According to G0W0 from r²SCAN, Li7MgN3 (R-3m) (start: r²SCAN) has a minimum direct G0W0 band gap (r2SCAN starting point) of 4.24 eV and an E_g,dir − E_g (G0W0 on r2SCAN) of 1.03 eV.
Experimentally, Tl2S (R-3) has a band gap of 1.0 eV (approximate). At the G0W0 from r²SCAN level, thallium(I) sulfide (Tl2S) (P31m) (start: r²SCAN) shows a minimum direct G0W0 band gap (r2SCAN starting point) of 1.75 eV and an E_g,dir − E_g (G0W0 on r2SCAN) of 0.24 eV.
At the G0W0 from r²SCAN level, BaCu2O4 (Fmmm) (start: r²SCAN) shows a minimum direct G0W0 band gap (r2SCAN starting point) of 2.99 eV and an E_g,dir − E_g (G0W0 on r2SCAN) of 0.37 eV.
At the G0W0 from r²SCAN level, BeSiF6 (R-3) shows a minimum direct G0W0 band gap (r2SCAN starting point) of 14.26 eV and an E_g,dir − E_g (G0W0 on r2SCAN) of 0.00 eV.
Experimentally, MgSiAs2 (I-42d) has an optical gap of 1.83 eV (at an unstated temperature). At the G0W0 from r²SCAN level, magnesium silicon arsenide (MgSiAs2) (Pna21) shows a minimum direct G0W0 band gap (r2SCAN starting point) of 2.62 eV and an E_g,dir − E_g (G0W0 on r2SCAN) of 0.21 eV.
According to G0W0 from r²SCAN, Si3AsP2Cl3 (P31m) (start: r²SCAN) has a minimum direct G0W0 band gap (r2SCAN starting point) of 4.24 eV and an E_g,dir − E_g (G0W0 on r2SCAN) of 0.58 eV.
In the lab, TlS (TlS II, α-NaFeO2 type, R-3m) shows an optical gap of 1.0 eV (298 K, high-pressure phase retained at ambient pressure, uncertainty 0.1 eV, optical absorption). At the G0W0 from r²SCAN level, tetragonal thallium monosulfide (I4/mcm) (start: r²SCAN) shows a minimum direct G0W0 band gap (r2SCAN starting point) of 1.81 eV and an E_g,dir − E_g (G0W0 on r2SCAN) of 0.46 eV.
According to G0W0 from r²SCAN, SrAgTeF (P4/nmm) (start: r²SCAN) has a minimum direct G0W0 band gap (r2SCAN starting point) of 2.58 eV and an E_g,dir − E_g (G0W0 on r2SCAN) of 0.00 eV.
At the G0W0 from r²SCAN level, LiSrSF (P4/nmm) shows a minimum direct G0W0 band gap (r2SCAN starting point) of 5.87 eV and an E_g,dir − E_g (G0W0 on r2SCAN) of 0.00 eV.
At the G0W0 from r²SCAN level, spinel MgRh2O4 shows a minimum direct G0W0 band gap (r2SCAN starting point) of 2.85 eV and an E_g,dir − E_g (G0W0 on r2SCAN) of 0.00 eV.
According to G0W0 from r²SCAN, BaLaMgTaO6 (I-4) (start: r²SCAN) has a minimum direct G0W0 band gap (r2SCAN starting point) of 6.61 eV and an E_g,dir − E_g (G0W0 on r2SCAN) of 0.00 eV.
Measurements on BaGa2SnSe6 (trigonal, R3) find a band gap of 1.95 eV. At the G0W0 from r²SCAN level, BaGa2SnSe6 (P1) (start: r²SCAN) shows a minimum direct G0W0 band gap (r2SCAN starting point) of 2.89 eV and an E_g,dir − E_g (G0W0 on r2SCAN) of 0.00 eV.